Compound & Space group & System & Method & γ [mJ/(mol K²)] & experimental value \\
\hline
cubic ScTiIrNi & F4̄3m & (110) face, film 10.9 angstroms in thickness & PBEsol+DMFT & 9.016 & - \\
TiFe3In2 & P4/mmm & - & PBEsol+DMFT & 71.22 & - \\
tetragonal Ti₃Cu₄ & I4/mmm & - & PBEsol+DMFT & 16.149 & - \\
orthorhombic Ni₂InTe & Pbcm & - & PBEsol+DMFT & 8.120 & - \\
monoclinic HfTi₂CrC₄ & C2/m & (010) face, film 6.1 angstroms in thickness & PBEsol+DMFT & 6.040 & - \\
A15 Ti₃Ir & - & - & PBEsol+DMFT & 18.880 & Sommerfeld coefficient 22.48 mJ/(mol K²) (from the heat capacity, on a polycrystal) \\
monoclinic PdGeSe₄ & P2/m & - & PBEsol+DMFT & 2.346 & - \\
tetragonal RhPt₂Zn & P4/mmm & - & PBEsol+DMFT & 7.204 & - \\
monoclinic V₂Sn₃Se₁₀ & C2/m & - & PBEsol+DMFT & 65.04 & - \\
tetragonal RuCuAl₃ & I4mm & sheared by +6.75% between the [110] and [001] axes & PBEsol+DMFT & 3.155 & - \\
rhombohedral NbV₂C₂ & R3̄m & - & PBEsol+DMFT & 7.470 & - \\
HfRuCoP2 & I-4m2 & - & PBEsol+DMFT & 5.860 & - \\